{"formula": "Al3 Cu1 Hf2", "sg": "R-3m, #166", "xc": "r2SCAN", "shear modulus [GPa]": 97, "Young's modulus [GPa]": 234}
{"formula": "As1 Ba1 Bi1 Pd2", "sg": "P2₁/m, #11", "xc": "r2SCAN", "shear modulus [GPa]": 21.7, "Young's modulus [GPa]": 59.1, "Poisson ratio": 0.36, "density [g/cm³]": 8.80, "hydrostatic bulk modulus [GPa]": 71.1, "universal anisotropy index": 1.3}
{"formula": "As2 Ge1 Sc6 Se3", "sg": "C2/m, #12", "xc": "r2SCAN", "shear modulus [GPa]": 58.2, "Young's modulus [GPa]": 143, "Poisson ratio": 0.22, "density [g/cm³]": 4.89, "hydrostatic bulk modulus [GPa]": 86.2, "universal anisotropy index": 0.37}
{"formula": "Ca1 O20 P7 Y1", "sg": "C2/c, #15", "xc": "r2SCAN", "shear modulus [GPa]": 30.5, "Young's modulus [GPa]": 74.0, "Poisson ratio": 0.21, "density [g/cm³]": 2.52, "hydrostatic bulk modulus [GPa]": 42.6, "universal anisotropy index": 0.67}
{"formula": "ThSiO4", "sg": "I41/amd", "xc": "r2SCAN", "shear modulus [GPa]": 60.8, "Young's modulus [GPa]": 164, "Poisson ratio": 0.35, "density [g/cm³]": 6.65, "hydrostatic bulk modulus [GPa]": 173, "universal anisotropy index": 3.8, "observed": "density 6.7 g/cm³ (tetragonal, 298 K)"}
{"formula": "F6 Sr1 Ti1", "sg": "R-3m, #166", "xc": "r2SCAN", "shear modulus [GPa]": 23.8, "Young's modulus [GPa]": 63.9, "Poisson ratio": 0.34, "density [g/cm³]": 4.01, "hydrostatic bulk modulus [GPa]": 67.6, "universal anisotropy index": 0.89}
{"formula": "MAX-phase Mo₂GaC", "xc": "LDA", "shear modulus [GPa]": 106, "Young's modulus [GPa]": 274}
{"formula": "In3 O7 Sb1", "sg": "Cmcm, #63", "xc": "r2SCAN", "shear modulus [GPa]": 74.8, "Young's modulus [GPa]": 197, "Poisson ratio": 0.32, "density [g/cm³]": 7.17, "hydrostatic bulk modulus [GPa]": 180, "universal anisotropy index": 0.67}
{"formula": "Pd1 Sc6 Sn2", "sg": "P-62m, #189", "xc": "r2SCAN", "shear modulus [GPa]": 35.1, "Young's modulus [GPa]": 91.5, "Poisson ratio": 0.30, "density [g/cm³]": 4.99, "hydrostatic bulk modulus [GPa]": 75.8, "universal anisotropy index": 1.9}
{"formula": "Hf1 O2", "sg": "Pbcn, #60", "xc": "r2SCAN", "shear modulus [GPa]": 83, "Young's modulus [GPa]": 217, "observed": "Hf1 O2 (P21/c): shear modulus 109.2 GPa (powder, sonic resonance at room temperature); Hf1 O2 (phase not stated): Young's modulus 220 GPa"}
{"formula": "W5N6", "sg": "P63/mcm", "xc": "r²SCAN+rVV10", "shear modulus [GPa]": 247, "Young's modulus [GPa]": 604}
{"formula": "NaCaMn3Si5O14(OH)", "sg": "P-1", "xc": "r²SCAN+U", "shear modulus [GPa]": 52.8, "Young's modulus [GPa]": 136, "Poisson ratio": 0.28, "density [g/cm³]": 3.48, "hydrostatic bulk modulus [GPa]": 104, "universal anisotropy index": 0.43, "observed": "density 3.46 g/cm³ (marsturite, measured specific gravity, natural sample)"}
{"formula": "S3 Ta1", "sg": "C2/m, #12", "xc": "r2SCAN", "shear modulus [GPa]": 17, "Young's modulus [GPa]": 42, "observed": "S3 Ta1 (orthorhombic, C2221): Young's modulus 350 GPa (298 K, along chain axis, vibrating reed)"}
{"formula": "Hf1 Li2 Mg1 Nb2 O18 W3", "sg": "P1, #1", "xc": "r2SCAN", "shear modulus [GPa]": 65, "Young's modulus [GPa]": 162}
{"formula": "Zr2TaFe6", "sg": "P-3m1", "xc": "PBEsol", "shear modulus [GPa]": 79, "Young's modulus [GPa]": 209}
{"formula": "Ag2 Cd1 S2 Se2 Sn1", "sg": "Pc, #7", "xc": "r²SCAN+rVV10", "shear modulus [GPa]": 12, "Young's modulus [GPa]": 34}
{"formula": "Al22 Gd1 O34", "sg": "P-1, #2", "xc": "r2SCAN", "shear modulus [GPa]": 74.0, "Young's modulus [GPa]": 193, "Poisson ratio": 0.31, "density [g/cm³]": 3.53, "hydrostatic bulk modulus [GPa]": 162, "universal anisotropy index": 2.1}
{"formula": "chalcopyrite CdGeP₂", "sg": "I-42d, #122", "xc": "r2SCAN", "shear modulus [GPa]": 39, "Young's modulus [GPa]": 99}
{"formula": "Mg1 Y2 Zn7", "sg": "P-4m2, #115", "xc": "r2SCAN", "shear modulus [GPa]": 19.8, "Young's modulus [GPa]": 54.7, "Poisson ratio": 0.38, "density [g/cm³]": 5.95, "hydrostatic bulk modulus [GPa]": 76.0, "universal anisotropy index": 20}
{"formula": "alpha-AgSbS₂", "sg": "C2/c, #15", "xc": "r2SCAN", "shear modulus [GPa]": 10.9, "Young's modulus [GPa]": 28.7, "Poisson ratio": 0.31, "density [g/cm³]": 5.02, "hydrostatic bulk modulus [GPa]": 23.1, "universal anisotropy index": 1.1, "observed": "density 5.25 g/cm³ (miargyrite)"}
{"formula": "Y4IrIn3", "sg": "P4/mmm", "xc": "r2SCAN", "shear modulus [GPa]": 30.0, "Young's modulus [GPa]": 79.0, "Poisson ratio": 0.32, "density [g/cm³]": 7.44, "hydrostatic bulk modulus [GPa]": 71.3, "universal anisotropy index": 1.7}
{"formula": "Ca1 Mn1 O2", "sg": "R-3m, #166", "xc": "r²SCAN+U", "shear modulus [GPa]": 66.5, "Young's modulus [GPa]": 172, "Poisson ratio": 0.29, "density [g/cm³]": 4.30, "hydrostatic bulk modulus [GPa]": 136, "universal anisotropy index": 0.29}
{"formula": "Ca1 Nb2 O4", "sg": "Pbcm, #57", "xc": "r2SCAN", "shear modulus [GPa]": 88, "Young's modulus [GPa]": 224}
{"formula": "Au2 Mg3 Sc1", "sg": "Pmc2₁, #26", "xc": "r2SCAN", "shear modulus [GPa]": 20.0, "Young's modulus [GPa]": 54.8, "Poisson ratio": 0.37, "density [g/cm³]": 7.16, "hydrostatic bulk modulus [GPa]": 67.7, "universal anisotropy index": 4.3}